Within r2SCAN+rVV10, CuSe2Cl (P21/c) is found to have an effective hole mass mh* along the direction of largest mass of 14.85 m_e, a splitting between the top two valence bands at the VBM of 0.07 eV, a smallest splitting between the lowest and next conduction bands near the conduction band minimum of 0.23 eV, a minimum VB1–VB2 splitting over states near the VBM of 0.00 eV, a hole effective mass along the lightest in-plane direction of 1.00 m_e and an in-plane m*h,max/m*h,min of 1.4.

Within r²SCAN, NaOCN (R3m) (remark: without LO-TO splitting) is found to have an ω_max(Γ) of 2270 cm⁻¹.

AuI2Cl (P41212) (no spin) was studied in r2SCAN+rVV10, where its formation enthalpy equals -0.18 eV/atom.

Within HSEsol, KRh2P2 (I4/mmm) is found to have a theoretical density of 5.26 g/cc and a ΔE vs. competing phases of -48 meV atom⁻¹.

sodium strontium arsenide (NaSrAs) (No. 189) was studied in r2SCAN+rVV10, where its theoretical density equals 3.85 g/cc, its ΔE vs. competing phases equals -78 meV atom⁻¹ and its atomization energy per atom equals 3.12 eV/atom.

Within GGA-PBE, the Ca-Sn compound CaSn3 (No. 221) is found to have a V/N of 27.2 A^3/atom. Experimentally, it has a volume of 26.49 Å³/atom (diffraction).

silver oxide (AgO2) (No. 227) was studied in GGA-PBE, where its theoretical density equals 4.912 g/cc, its mean distance to the closest neighbouring atom equals 2.107 Å, its cell parameter a equals 9.112 Å and its mean distance d_avg of the 6 nearest atoms from the Ag site equals 2.107 Å.

Within PET-OMAD-S (machine-learned potential), the (010) surface of Sb4SeTe5 (C2/m) (6.3 Å film) is found to have a surface formation energy of 0.45 J/m^2.

Within GGA-PBEsol, hcp Zn (P63/mmc) (-1.2% biaxial strain in the (0001) plane) is found to have a V/N of 13.8 A^3/atom. When unstrained Zn (P63/mmc) is measured, the volume is 15.21 Å³/atom (diffraction).

Within r2SCAN+rVV10, PbO (P4/nmm) (remark: without LO-TO splitting) is found to have an ω_max(Γ) of 421 cm⁻¹.

LiRhSi (Pnma) was studied in r²SCAN, where its theoretical density equals 5.24 g/cc, its atomization energy per atom equals 4.61 eV/atom and its total DOS at the Fermi energy equals 0.25 per eV per atom.

thorium indium carbide (Th3InC) (No. 221) (wavelength: 450, thickness: 10) was studied in PBEsol, for the best-conducting or the mean polarisation, where its first plasmon energy Ep (best-conducting or mean polarisation) equals 8.53 eV.

trilithium antimonide (No. 225) (+1.6% uniaxial strain along [110]) was studied in GGA-PBEsol, where its bulk elastic modulus equals 32 GPa.

Within GGA-PBE, sodium metaborate (No. 122) is found to have a V/N of 8.7 A^3/atom. In experiments on NaBO2 (R-3c), the volume is 11.08 Å³/atom (diffraction).

zirconium palladium nitride (Zr2PdN) (No. 63) was studied in GGA-PBEsol, where its spin polarization P of the electric current (P < 0 for minority spin) equals 0.0 % and its plasma energy ratio max(ħω_p)/min(ħω_p) equals 1.36.

potassium lithium aluminum antimonide (KLiAl2Sb2) (No. 187) was studied in HSE, where its calculated Eg equals 0.87 eV.